Simulation summary

1. BaMgSn intermetallic [P4/nmm]: r2SCAN with spin-orbit coupling signed inversion gap at the r2SCAN level (positive if normal, negative if inverted) -0.12 eV
2. PtPb intermetallic [P6/mmm]: r²SCAN theoretical density 14.18 g/cm3, decomposition energy ΔEd (compound minus competing phases) 225 meV per atom, energy of cohesion 4.33 eV atom⁻¹, D(EF) 0.72 per eV per atom
3. strontium rhodium silicide SrRhSi [P4/nmm]: r²SCAN formation energy per atom -0.8 eV atom⁻¹
4. potassium thorium tantalum nitride KThTa2N5 [P4/mmm], start: HSE06: GW (G0W0@HSE06) theoretical band gap 0.4 eV
5. LiHfF5 [C2/c]: r²SCAN formation energy per atom -3.8 eV atom⁻¹
6. half-Heusler TiRhSb [F-43m]: GGA-PBEsol volume 19 A^3/atom
7. PtGeSb [P21/c]: r²SCAN net magnetic moment μ 0.0 Bohr magnetons per atom
8. ScMg3 intermetallic [Pm-3m]: LDA formation energy per atom 0.0 eV atom⁻¹
9. Th3Rh2HgPb3 intermetallic [P63mc], no spin: r²SCAN theoretical density 11.67 g/cm3, energy of cohesion 4.79 eV atom⁻¹, D(EF) 0.12 per eV per atom
10. AlB2-type scandium diboride: phonons alone in r2SCAN, at 300 K electron mean free path λ at 300 K (r2SCAN) 13.5 nm
11. bismuth orthoarsenate [I41/a]: GGA-PBEsol Fröhlich αe 2.00, large electron polaron binding energy 101.2 meV, hole Fröhlich coupling constant α 2.66, Fröhlich polaron binding energy for holes 136.6 meV, high-frequency dielectric constant ε∞ used in the polaron model 5.55, zero-frequency permittivity ε(0) used in polaron modelling 29.7
12. tantalum tungsten germanide TaWGe4 [P4/mmm]: RPBE DOS near EF (about ±0.2 eV) 0.309 states/eV per atom
13. rock-salt zirconium(IV) carbide, +2.25% biaxial strain in the (001) plane: r²SCAN DOS near EF (about ±0.2 eV) 0.132 states/eV per atom, free-carrier plasma energy averaged over all directions 3.211 eV, in-plane Drude plasma frequency 3.226 eV, unscreened plasma frequency along c 3.182 eV, direction-averaged ρλ 32.95 10⁻¹⁶ Ω m², ρλ perpendicular to the c-axis 32.40 10⁻¹⁶ Ω m²
14. CoBe3 intermetallic [Fm-3m], double counting: fixed, kelvin: 600: PBEsol+DMFT at 600 K with a fixed double counting spectral weight on magnetic ions normalised to the total at the poorer edge of the DMFT energy gap, assigned 0 if there is no gap or a broad band sets it 0.0 %
15. mercury indium oxide HgInO2 [P63/mmc]: r²SCAN DOS near EF (about ±0.2 eV) 0.345 states/eV per atom
16. corundum-type diindium trioxide, +3.6% biaxial strain in the (0001) plane, other dimensions held: GGA-PBE (remark: doubtful) relative permittivity εr (electronic contribution, averaged over directions) 6.803, directionally averaged long-wavelength refractive index 2.608 [expt.: unstrained In2O3 (Ia-3): electronic permittivity = 4.5, refractive index = 2.05 (298 K, at photon energy near the band gap)]
17. actinium manganese germanide AcMnGe [Pnma]: r²SCAN theoretical density 7.69 g/cm3, decomposition energy ΔEd (compound minus competing phases) 70 meV per atom, energy of cohesion 4.08 eV atom⁻¹, D(EF) 0.56 per eV per atom
18. aluminum vanadium oxide Al3VO7 [R3m]: PET-OMat temperature derivative of pressure at constant volume and 300 K from a machine-learned interatomic potential 0.63 MPa/K
19. cesium lanthanum mercury sulfide CsLaHgS3 [Cmcm]: r2SCAN+rVV10 net magnetic moment μ 0.0 Bohr magnetons per atom
20. lithium beryllium silicide LiBeSi [P4/nmm]: GGA-PBE theoretical band gap 0.0 eV
21. magnesium carbodiimide [R-3m]: PET-OMAD-S (machine-learned potential) lowest q = 0 optical phonon frequency ν_opt (minus sign if imaginary) 241.2 1/cm
22. NbNi9Ga2 intermetallic [P4/mmm], -1% biaxial strain in the (001) plane: GGA-PBE (remark: doubtful: the average over energy may be far from the value at the Fermi level itself, and can even change the other way) DOS near EF (about ±0.4 eV) 0.530 states/eV per atom
23. rutile titanium(IV) oxide [P42/mnm]: GGA-PBEsol (remark: doubtful) static k value 446 [expt.: static permittivity = 114 (rutile)]
24. zincite (zinc monoxide), +1.2% biaxial strain in the (0001) plane: PBE+D3(BJ) me* 0.16 m_0 [expt.: unstrained ZnO (hexagonal (C6v), P63mc): electron mass = 0.28 m_e (single crystal)]
25. rock-salt sodium bromide: GGA-PBEsol volume 26 A^3/atom [expt.: volume = 26.64 Å³/atom (diffraction)]
26. tantalum hafnium carbide TaHfC2 [P4/mmm]: r²SCAN B0 292 GPa
27. molybdenum manganese nitride MoMn3N [Pm-3m]: r²SCAN theoretical density 7.55 g/cm3, decomposition energy ΔEd (compound minus competing phases) 196 meV per atom, energy of cohesion 4.13 eV atom⁻¹, D(EF) 0.49 per eV per atom
28. digold sulfide [Pn-3m], +2% biaxial strain in the (001) plane: PW91 energy difference ΔE with respect to the unstrained lattice 1.451 meV per atom, direction-averaged in-plane stress σip (positive for tension) 0.503 GPa
29. Zr2Co [I4/mcm]: a learned potential, quasi-harmonic to first order, on a structure that the potential relaxed and DFT didn't mean linear thermal expansivity at 300 K calculated with a machine-learned force field (MLFF) 5.9 10⁻⁶/K, average Grüneisen parameter at 300 K from a machine-learning potential 0.94, thermal pressure coefficient at 300 K from a machine-learning potential 2.05 MPa/K, linear thermal expansion coefficient along the a axis at 300 K from a machine-learning potential 21.1 10⁻⁶/K, MLIP-predicted axial thermal expansion coefficient αb at 300 K 21.1 10⁻⁶/K, axial thermal expansivity (1/c)(dc/dT) at 300 K from an ML potential -24.4 10⁻⁶/K [expt.: linear thermal expansion coefficient = 10.3 10⁻⁶/K (303 to 573 K, high-temperature powder XRD), linear thermal expansion coefficient = 25.6 10⁻⁶/K (in the basal plane, 303 to 573 K, high-temperature powder XRD), linear thermal expansion coefficient = -20 10⁻⁶/K (along c, 303 to 573 K, high-temperature powder XRD)]
30. BaI2·2H2O [C2/c]: HSE theoretical band gap 4.8 eV
31. cubic K3Bi [Fm-3m]: LDA volume 36 A^3/atom [expt.: K3Bi (P63/mmc): volume = 45.17 Å³/atom (diffraction)]
32. gallium aluminum oxide GaAlO3 [Cm], -1% biaxial strain in the (100) plane: GGA-PBE unit-cell parameter a 12.30 Å, b lattice parameter 2.981 Å, lattice parameter c 5.735 Å, theoretical density 4.699 g/cm3, average nearest-neighbor distance 1.838 Å, distance from oxygen to the closest atom in its first coordination shell 1.785 Å